Simulation summary

* KVAsI<sub>6</sub> (P312): r2SCAN+U+rVV10 conduction-band effective mass parallel to the ab plane 1.6 m0, electron effective mass along c 0.93 m0
* ordered In<sub>0.5</sub>Ga<sub>0.5</sub>F<sub>2</sub> (Cmcm): r2SCAN hole effective mass along the a axis 0.83 m0, effective mass of holes in the c direction 5.4 m0, b-axis hole effective mass 9.6 m0
* V<sub>2</sub>PtS<sub>4</sub>Se<sub>2</sub> (C2/m): HSE06+D3(BJ) volume 17.5 Å^3/atom
* nickel hafnium telluride (NiHfTe<sub>2</sub>) (Cmce): HSE06 calculated E<sub>gap</sub> with SO coupling 0.00 eV
* lanthanum rhodium silicide (La<sub>3</sub>Rh<sub>2</sub>Si<sub>3</sub>) (Cmcm): r2SCAN free-carrier plasma frequency 2.13 eV, rms band velocity at the Fermi level 2.42 ×10⁵ m/s, resistivity–mean free path product (ρλ) 29.0 ×10⁻¹⁶ Ω m², smallest intraband plasma frequency 1.70 eV, maximum Drude plasma frequency 2.70 eV, electrical resistivity times electron mean free path (ρ·λ) for transport along the best axis 18.9 ×10⁻¹⁶ Ω m²
* K2NiF4-type La<sub>2</sub>NiO<sub>4</sub>: r2SCAN+U splitting between the top valence band and the next same-spin band 0.53 eV
* cadmium arsenide (CdAs<sub>2</sub>) (I4<sub>1</sub>22): r2SCAN+rVV10 formation energy -0.13 eV per atom; vs experiment: formation enthalpy -23.4 kJ/mol, or -0.08084 eV/atom (emf of a molten-salt cell)
* trigonal LaSc<sub>3</sub>(BO<sub>3</sub>)<sub>4</sub>: HSE06 lattice thermal conductivity along the a axis at 300 K from the Boltzmann transport equation with HSE06 3.47 W/(m K), BTE-calculated LTC along the b axis at 300 K using HSE06 3.47 W/(m K), HSE06 κ<sub>ph</sub>(300 K) along the crystallographic c axis from the Peierls–Boltzmann equation 3.49 W/(m K), phonon MFP at 50% of cumulative κ<sub>L</sub> at 300 K from the HSE06 Boltzmann transport equation 7.3 nm, mean phonon thermal conductivity κ<sub>ph</sub> at 300 K for isotopically pure material (Boltzmann transport, HSE06) 3.53 W/(m K), 4ph share of the total scattering rate of heat-carrying phonons at 300 K (HSE06 phonon BTE) 23.0 %; vs experiment: LaSc3(BO3)4 (monoclinic, C2/c): thermal conductivity 3.2 W/(m K) (single crystal, 300 K, undoped)
* rubidium yttrium sulfide (RbYS<sub>2</sub>) (R-3m), electron transport: r2SCAN + spin-orbit coupling Seebeck coefficient S at T = 300 K and doping concentration 1e+18 cm⁻³ -536 μV/K, Seebeck coefficient S at T = 300 K and doping concentration 1e+19 cm⁻³ -339 μV/K, Seebeck coefficient S at T = 300 K and doping concentration 1e+20 cm⁻³ -156 μV/K, Seebeck coefficient S at T = 300 K and doping concentration 1e+21 cm⁻³ -43 μV/K
* lead zirconium titanium oxide (Pb<sub>3</sub>ZrTi<sub>2</sub>O<sub>9</sub>) (Pmm2), substitutional N on the O site, Wyckoff position 1c at (0.5, 0, 0.65), growth conditions giving the defect its lowest formation energy: r2SCAN with HSE06 band edges formation energy (E<sub>F</sub> = E<sub>g</sub>/2) 2.54 eV
* AgAu7Ga2Sb2 (I4/mmm): r2SCAN real part of the relative permittivity at 633 nm -20, imaginary permittivity ε″ at 633 nm 17
* rhombohedral perovskite LaAlO<sub>3</sub>, Sr-vacancy pair (Sr<sub>La</sub>–Va<sub>La</sub>): r2SCAN minimum energy found with respect to the nearest pair for charge -4 and defect–defect distance 5.36 Å -0.06 eV, minimum energy found with respect to the nearest pair for charge -4 and defect–defect distance 5.37 Å -0.07 eV
* Sc-Ir-Al compound Sc<sub>2</sub>IrAl<sub>3</sub> (R-3m): r2SCAN real part of the relative permittivity at 633 nm -3.5, imaginary permittivity ε″ at 633 nm 17
* ordered Cd<sub>0.2</sub>Zn<sub>0.8</sub>Se (P3m1): r2SCAN ω<sub>LO</sub>,max 246 cm⁻¹
* arsenopyrite (FeAsS), vacant Fe site: r2SCAN with HSE06 band edges (remark: further charges may be stable) zero-phonon line for hole capture in charge state 0 0.74 eV, lattice relaxation energy for hole capture by the 0 charge state 0.13 eV, mean energy of the phonons coupled to hole capture by a centre of charge 0 32 meV, photoluminescence peak energy for radiative recombination of a valence-band hole with the defect in charge state 0 0.60 eV
* Pbcn Mo2C(101) on R-3m NaLuS2(0001): r2SCAN+rVV10 with HSE06 band edges (remark: this method failed a lab check: a barrier's change between two metals on one substrate) barrier height Φ<sub>Bn</sub> 1.02 eV, barrier height Φ<sub>Bp</sub> 2.23 eV
* Sr-La-Al compound SrLa<sub>5</sub>Al<sub>3</sub> (P6<sub>3</sub>/mcm): r2SCAN free-carrier plasma frequency 2.28 eV, rms band velocity at the Fermi level 2.59 ×10⁵ m/s, resistivity–mean free path product (ρλ) 25.9 ×10⁻¹⁶ Ω m², smallest intraband plasma frequency 1.90 eV, maximum Drude plasma frequency 2.90 eV, electrical resistivity times electron mean free path (ρ·λ) for transport along the best axis 15.0 ×10⁻¹⁶ Ω m²
* Mg-Ni-Pt compound MgNiPt<sub>2</sub> (I4/mmm): r2SCAN abs(m<sub>spin</sub>) on Ni (SOC) 1.05 Bohr magnetons, abs(m<sub>spin</sub>) on Pt (SOC) 0.19 Bohr magnetons, net μ<sub>spin</sub> (SOC) 1.35 μB per formula unit
* barium technetium oxide (Ba<sub>6</sub>Tc<sub>5</sub>O<sub>18</sub>) (R-3m), double counting: following, bands: r2scan, kelvin: 600: r2SCAN+DMFT at 600 K magnetic-ion contribution to the states at the poorer edge of the DMFT gap (0 if there is no gap or a wide band sets it) 0.00 %
* CaNi<sub>4</sub>AsP<sub>2</sub> (P4/mmm): PBEsol (remark: without LO-TO splitting) highest-frequency Γ mode without LO–TO splitting 368 cm⁻¹
* Ca2RuInN (P4/mmm): r2SCAN imaginary part of the dielectric constant due to interband transitions at 3 eV 5.1, imaginary part of the dielectric constant due to interband transitions at 5 eV 5.6
* La<sub>2</sub>Si<sub>2</sub>O<sub>7</sub> (C2/m), vacant O site, Wyck. 2c, x/a = 0, y/b = 0, z/c = 0.5: HSE06 (remark: further charges may be stable) ε(2+/0) − E<sub>v</sub> 4.37 eV, E<sub>c</sub> − ε(2+/0) 1.85 eV
* Ti-Au-In compound TiAuIn (F-43m): r2SCAN volume 20.7 Å^3/atom
* strontium copper germanide (SrCu<sub>3</sub>Ge<sub>2</sub>) (C2/m): r2SCAN hyperbolic window width 0.00 eV, average interband ε₂ between 800 and 2500 nm 26